Simulation summary

Task: estimate the PBEsol, harmonic result for PbCaNa₂O₄ (P2/c).
Answer: top-to-bottom frequency ratio of the lowest-lying gap in the PBEsol phonon spectrum (1 when there is no gap) 1, ZPE (PBEsol) 49.6 meV atom⁻¹, vibrational contribution to the entropy at T = 298 K from DFT-PBEsol 189.6 J/(mol K) and PBEsol harmonic phonon heat capacity CV at 298 K 171.2 J/(mol K)

Task: estimate the PET-OMAD-S (machine-learned potential) result for Heusler InNi₂Mg.
Answer: wavenumber of the lowest-lying optical phonon at the Brillouin zone centre (negative if imaginary) 132.7 cm-1, mean linear thermal expansivity at 300 K 15.81 10⁻⁶/K, Grüneisen constant γ at 300 K 1.986, isobaric heat capacity Cp at T = 300 K 96.00 J/(mol K) and entropy S at T = 298.15 K 131.68 J/(mol K)

Task: estimate the PET-OMAD-S (machine-learned potential) result for Al₂SrSi₂ (P3̄m1).
Answer: wavenumber of the lowest-lying optical phonon at the Brillouin zone centre (negative if imaginary) 115.6 cm-1, mean linear thermal expansivity at 300 K 10.86 10⁻⁶/K, linear thermal expansion coefficient perpendicular to the c axis at 300 K 9.057 10⁻⁶/K, linear thermal expansion coefficient parallel to the c axis at 300 K 14.46 10⁻⁶/K, Grüneisen constant γ at 300 K 1.109 and isobaric heat capacity Cp at T = 300 K 112.80 J/(mol K)

Q: What does a learned potential, quasi-harmonic to first order, at constant pressure, on a structure that the potential relaxed and DFT didn't give for Al₈Os₃TiY₂ (Cmcm)?
A: The constant-pressure heat capacity at 300 K from a machine-learning potential is 318 J/(mol K).

Q: What does a learned potential, quasi-harmonic to first order, at constant pressure, on a structure that the potential relaxed and DFT didn't give for Ni₃MgCa₂N₃ (P6̄2m)?
A: The constant-pressure heat capacity at 300 K from a machine-learning potential is 180.0 J/(mol K).

Q: What does a learned potential, quasi-harmonic to first order, at constant pressure, on a structure that the potential relaxed and DFT didn't give for Zr3Nb2Ga3B (P63/mcm)?
A: The constant-pressure heat capacity at 300 K from a machine-learning potential is 206.1 J/(mol K).

Q: What does PBEsol+DMFT at 600 K, paramagnetic give for cubic MoSrO₃ (Pm3̄m) (double counting: following, kelvin: 600)?
A: The charge gap of the paramagnetic DMFT solution is 0.0 eV, the DMFT quasiparticle mass enhancement m*/mb is 1.6, the Sommerfeld coefficient γ per formula unit from DMFT is 7.9 mJ/(mol K²), the maximum persistent local magnetic moment along one axis in the paramagnetic state (DMFT) is 0.5 μ_B and the maximum DMFT instantaneous local moment √⟨m_z²⟩ is 1.78 μ_B.
When MoSrO3 (Imma) is measured, the Sommerfeld coefficient is 7.9 mJ/(mol K²) (roughly, from the heat capacity, on single crystals).

Task: estimate the PBEsol, harmonic, at constant volume result for Cu₄MgSc (F4̄3m).
Answer: PBEsol harmonic phonon heat capacity CV at 298 K 139.8 J/(mol K)

Q: What does PET-OMat, harmonic, at constant volume, on a structure that the potential relaxed and DFT didn't give for Fe7O10 (P-1)?
A: The lattice specific heat Cv at 298 K (harmonic phonons, ML potential) is 335 J/(mol K).

Q: What does DFT (PBEsol) give for LiNbO2 (P63/mmc)?
A: The entropy S at T = 298.15 K is 57.92 J/(mol K).

Task: estimate the PBEsol, harmonic result for InNaTe₂ (I4/mcm) (element: Na).
Answer: top-to-bottom frequency ratio of the lowest-lying gap in the PBEsol phonon spectrum (1 when there is no gap) 1, ZPE (PBEsol) 17.4 meV atom⁻¹, vibrational contribution to the entropy at T = 298 K from DFT-PBEsol 194.4 J/(mol K), PBEsol harmonic phonon heat capacity CV at 298 K 97.6 J/(mol K), mean vibration frequency ⟨ω⟩ of sodium atoms with the PBEsol functional 89 cm-1 and PBEsol rms displacement of Na along one axis at 298 K 0.243 Å

Q: What does DFT (PBEsol) give for δ-HfN?
A: The mean linear thermal expansivity at 300 K is 6.045 10⁻⁶/K, the Grüneisen constant γ at 300 K is 1.834, the isobaric heat capacity Cp at T = 300 K is 40.00 J/(mol K) and the entropy S at T = 298.15 K is 44.08 J/(mol K).
As measured, it has a linear thermal expansion coefficient of 6.9 10⁻⁶/K (fcc), a heat capacity of 40.4 J/(mol K) and a standard entropy of 45.2 J/(mol K) (cubic, 298 K).

Q: What does PET-OMAD-S (machine-learned potential) give for 6H-SiC (P6₃mc)?
A: The entropy S at T = 298.15 K is 17.512 J/(mol K).
In experiments on it, the standard entropy is 16.5 J/(mol K) (6-layer polytype, 298.15 K, evaluated compilation).

Task: estimate the a learned potential, quasi-harmonic to first order, at constant pressure, on a structure that the potential relaxed and DFT didn't result for PtLa₂BaO₅ (P4/mbm).
Answer: constant-pressure heat capacity at 300 K from a machine-learning potential 193.5 J/(mol K)

Q: What does PET-OMAD-S (machine-learned potential) give for hcp Sc?
A: The wavenumber of the lowest-lying optical phonon at the Brillouin zone centre (negative if imaginary) is 135.3 cm-1, the mean linear thermal expansivity at 300 K is 8.464 10⁻⁶/K, the Grüneisen constant γ at 300 K is 0.733, the isobaric heat capacity Cp at T = 300 K is 23.98 J/(mol K) and the entropy S at T = 298.15 K is 34.72 J/(mol K).
When it is measured, the linear thermal expansion coefficient is 10.1 10⁻⁶/K (293 K), the Grüneisen parameter is 1.16 (hcp (α), 298 K), the heat capacity is 25.52 J/(mol K) (hexagonal) and the standard entropy is 34.64 J/(mol K) (hexagonal, 298.15 K).

Q: What does PET-OMAD, quasi-harmonic to first order, at constant pressure (on a structure that the potential relaxed and DFT didn't) give for InCd₂Pd₂ (P4/mbm)?
A: The constant-pressure heat capacity at 300 K from a machine-learning potential is 126.5 J/(mol K).

Q: What does PBEsol, harmonic give for Na2Pd2Sn (P-3m1)?
A: The top-to-bottom frequency ratio of the lowest-lying gap in the PBEsol phonon spectrum (1 when there is no gap) is 1, the ZPE (PBEsol) is 23.4 meV atom⁻¹, the vibrational contribution to the entropy at T = 298 K from DFT-PBEsol is 206.5 J/(mol K) and the PBEsol harmonic phonon heat capacity CV at 298 K is 120.5 J/(mol K).

Q: What does PBEsol, quasi-harmonic to first order, at constant pressure, with the electrons' part, if any give for CuLiS (P4/nmm)?
A: The molar heat capacity Cp at 300 K using the PBEsol functional is 72.0 J/(mol K).

Task: estimate the DFT (PBEsol) result for body-centered cubic Nb (at 6 gigapascals).
Answer: mean linear thermal expansivity at 300 K 6.141 10⁻⁶/K, Grüneisen constant γ at 300 K 1.547, isobaric heat capacity Cp at T = 300 K 24.87 J/(mol K) and entropy S at T = 298.15 K 34.37 J/(mol K)
When Nb (Im-3m) at ambient pressure is measured, the Grüneisen parameter is 1.7, the heat capacity is 25.3 J/(mol K) (293 K) and the standard entropy is 36.4 J/(mol K) (298.15 K, evaluated compilation). When Nb (bcc, Im-3m) at ambient pressure is measured, the linear thermal expansion coefficient is 7.1 10⁻⁶/K (291 to 373 K, 99.92% pure).

Q: What does PET-OMAD-S (machine-learned potential) give for antiperovskite AlSc₃C?
A: The wavenumber of the lowest-lying optical phonon at the Brillouin zone centre (negative if imaginary) is 182.2 cm-1, the mean linear thermal expansivity at 300 K is 7.763 10⁻⁶/K, the Grüneisen constant γ at 300 K is 1.131, the isobaric heat capacity Cp at T = 300 K is 108.25 J/(mol K) and the entropy S at T = 298.15 K is 118.60 J/(mol K).

Q: What does DFT (PBEsol) give for rock-salt CaSe (Fm3̄m) (at 4 gigapascals)?
A: The mean linear thermal expansivity at 300 K is 10.92 10⁻⁶/K, the Grüneisen constant γ at 300 K is 1.354, the isobaric heat capacity Cp at T = 300 K is 47.64 J/(mol K) and the entropy S at T = 298.15 K is 65.32 J/(mol K).
Measurements on CaSe (Fm-3m) at ambient pressure find a heat capacity of 11.5 cal/(mol K) (298.15 K) and a standard entropy of 67 J/(mol K) (single crystal, 298 K).

Task: estimate the DFT (PBEsol) result for YTlTe2 (R-3m).
Answer: entropy S at T = 298.15 K 198.28 J/(mol K)

Task: estimate the self-consistent phonons (a learned potential corrected by r2SCAN, on DFT's structure as the potential relaxed it when warm) result for CdKSb (P6₃/mmc) (temperature: 600).
Answer: lowest static phonon frequency in the supercell at 600 K (SCPH, r2SCAN-corrected potential) 21 cm-1, lowest static phonon frequency among unit-cell-doubling modes at 600 K from SCPH using an r²SCAN-corrected interatomic potential 21 cm-1, lowest static optical phonon frequency at Γ (SCPH, r²SCAN-corrected potential, 600 K) 31 cm-1, anharmonicity measure σ at 600 K from SCPH with an r2SCAN-corrected potential 0.36, vibrational free energy at 600 K from SCPH with an r2SCAN-corrected potential -246.9 meV atom⁻¹ and vibrational entropy at 600 K by SCPH in a potential corrected to r2SCAN 194.1 J/(mol K)

Q: What does DFT (PBEsol) give for rutile MgF₂?
A: The wavenumber of the lowest-lying optical phonon at the Brillouin zone centre (negative if imaginary) is 83.37 cm-1, the mean linear thermal expansivity at 300 K is 9.708 10⁻⁶/K, the linear thermal expansion coefficient perpendicular to the c axis at 300 K is 7.889 10⁻⁶/K, the linear thermal expansion coefficient parallel to the c axis at 300 K is 13.35 10⁻⁶/K, the Grüneisen constant γ at 300 K is 0.953 and the isobaric heat capacity Cp at T = 300 K is 61.26 J/(mol K).
In experiments on it, the linear thermal expansion coefficient is 10.7 10⁻⁶/K (ceramic, 293 to 573 K), the linear thermal expansion coefficient is 8.9 10⁻⁶/K (in the basal plane), the linear thermal expansion coefficient is 14 10⁻⁶/K (single crystal, along c, at 273 or 293 K), the Grüneisen parameter is 1.22 and the heat capacity is 61.6 J/(mol K) (298 K).